Computed values

r²SCAN predicts that TiWGe$_{2}$ (P4mm) has an elastic modulus C$_{13}$ of 114.1 GPa, an elastic modulus C$_{33}$ of 355.3 GPa, an elastic modulus C$_{44}$ of 74.25 GPa, a Drude ħω_p (rms average over x, y and z) of 5.268 eV, an ab-plane unscreened plasma frequency of 6.055 eV and an ω$_{p}$ ∥ c of 3.154 eV.

r²SCAN predicts that Ni2GeAs (P-6m2) has a volume of 14 Å³/atom.

r²SCAN+U+rVV10 predicts that Rb$_{3}$V$_{2}$Br$_{9}$ (P6$_{3}$/mmc) has a computed lowest direct bandgap of 1.15 eV.

a learned potential, harmonic, on a structure that the potential relaxed and DFT didn't predicts that RbCdVSe$_{4}$ (I-4) (element: Rb) has a lowest Γ-point optical phonon frequency from a machine-learned potential (negative if imaginary) of 27 cm-1, an ω$_{max}$(Γ) (MLIP, no LO-TO splitting) of 358 cm-1, a lowest phonon frequency at cell-doubling wavevectors from a machine-learning potential (negative if imaginary) of 19 cm-1, a largest imaginary phonon frequency from a machine-learning potential (given as negative, 0 if none) of 0 cm-1, a maximum phonon frequency (machine-learning potential) of 371 cm-1 and a MLIP-predicted mean phonon wavenumber of 138 cm-1.

PBEsol gives rock-salt NbC (Fm-3m) (+1.6% biaxial strain in the (111) plane, other dimensions held) a wavenumber of the lowest-lying optical phonon at the Brillouin zone centre (negative if imaginary) of 506.0 cm-1.

r²SCAN gives Cr2Be3Ga (R-3m) (no spin) a G of 155 GPa and a Young's modulus of 363 GPa.

PET-OMat-S (machine-learned potential) gives CoGa$_{2}$ (P4/mmm) a volume of 15 Å³/atom.

r²SCAN+U gives Co$_{2}$P$_{2}$O$_{7}$ (C2/m) a magnetic moment per atom of 0.0 μB per atom.

r²SCANh predicts that Rb$_{2}$NiMnCl$_{6}$ (P4/mmm) has a magnetic moment per atom of 0.0 μB per atom.

PBE gives YNi2B2C (I4/mmm) (-2% biaxial strain in the (001) plane) a density of states within about 0.2 eV of the Fermi energy of 0.498 states/eV per atom, an energy relative to the unstrained structure of 8.286 meV/atom and an average in-plane stress (tensile positive) of -6.490 GPa.

HSE06 predicts that CrV$_{4}$O$_{6}$ (P1) has a computed lowest direct bandgap of 1.55 eV and a calculated density of 5.30 g cm⁻³.

r²SCAN gives Ac$_{4}$Cu$_{3}$IrO$_{12}$ (P2/m) a volume of 13 Å³/atom.

LDA predicts that AlBPSb (P3m1) has a hole conductivity effective mass (directional harmonic mean) of 0.295 m₀.

r²SCAN with independent particles and r²SCAN's gap, where absorption reaches 1 per μm gives BaCdSbH (P-3m1) a photon energy at α = 1 × 10⁴ cm⁻¹ of 1.18 eV.

LDA predicts that fluorite CdF2 (Fm-3m) (-0.8% biaxial strain in the (001) plane) has a computed electronic band gap of 3.0 eV. Experimentally, unstrained CdF2 (Fm-3m) has a band gap of 7.8 eV (an indirect gap, at an unstated temperature).

PET-OMat-S (machine-learned potential) predicts that ordered Ti$_{0.5}$Zr$_{0.5}$C (P6$_{3}$mc) has a wavenumber of the lowest-lying optical phonon at the Brillouin zone centre (negative if imaginary) of 112.2 cm-1.

r²SCAN+rVV10 gives Sn6SiO8 (F-43m) a CBM effective mass of 0.48 m₀.

r²SCAN gives PaUTe$_{8}$ (P4/mcc) a formation energy from the elements of -0.6 eV atom⁻¹.

r²SCAN+D3(BJ) gives a two-dimensional crystal of WSeTe (P-3m1) (4 layers) a cleavage energy E$_{cl}$ of 0.5 J m-2.

PW91 predicts that YAuTi$_{2}$O$_{6}$ (Pmn2$_{1}$) has a CBM effective mass of 1.85 m₀.

r²SCAN+rVV10 predicts that a two-dimensional crystal of BN (P-6m2) (3 layers) has a cleavage energy E$_{cl}$ of 0.4 J m-2.

PBEsol predicts that AlBNAs (R3m) (at 4 GPa) has a wavenumber of the lowest-lying optical phonon at the Brillouin zone centre (negative if imaginary) of 148.6 cm-1.

r²SCAN gives ZrHfNb$_{2}$N$_{4}$ (P-6m2) a wavenumber of the lowest-lying optical phonon at the Brillouin zone centre (negative if imaginary) of 85.41 cm-1.

r²SCAN+rVV10 gives Tl$_{2}$PbZrSe$_{4}$ (C2/c) a compression modulus of 44 GPa.

PBE gives CsNbCl3 (P63/mmc) a computed lowest direct bandgap of 0.74 eV.

r²SCAN predicts that CaFe4Al8 (I4/mmm) has a site magnetic moment (max.) of 2.12 μB, a magnetisation μ$_{0M}$ of 0.48 T, a magnitude of the spin polarisation of the Fermi-level density of states of 34 % and a min(E$_{non}$-FM) − E$_{FM}$ of 26 meV per magnetic atom. Experimentally, CaFe4Al8 (I4/mmm) has an ordered moment of 0.714 μB (for Fe, 4 K, neutron powder diffraction).

r²SCAN predicts that K$_{2}$MoO$_{4}$ (Pna2$_{1}$) has a volume of 19 Å³/atom. In the lab, K2MoO4 (C2/m) shows a volume of 18.21 Å³/atom (diffraction).

r²SCAN gives SmMg₂Cu (Cmcm, No. 63) a volume of 22 Å³/atom.

r²SCAN+rVV10 predicts that Hf3Te2S2Br4 (P2/m) has a calculated density of 6.12 g cm⁻³, a signed distance to the hull of all other phases (positive above) of 23 meV/atom and an atomization energy per atom of 4.83 eV atom⁻¹.

r²SCAN gives LiRh (P-6m2) a calculated density of 6.95 g cm⁻³, an atomization energy per atom of 3.68 eV atom⁻¹ and a DOS at E$_{F}$ of 0.54 per eV per atom.

rSCAN gives ordered Ge$_{0.5}$Sn$_{1.5}$C$_{3}$ (Cm) a computed electronic band gap of 0.0 eV.

HSE06 gives CsIO$_{3}$ (R3m) a computed lowest direct bandgap of 4.56 eV, a calculated density of 4.79 g cm⁻³ and a signed distance to the hull of all other phases (positive above) of -82 meV/atom. In the lab, it shows a band gap of 4.2 eV (powder). In the lab, CsIO3 (phase not stated) shows a density of 4.85 g/cm³ (298 K).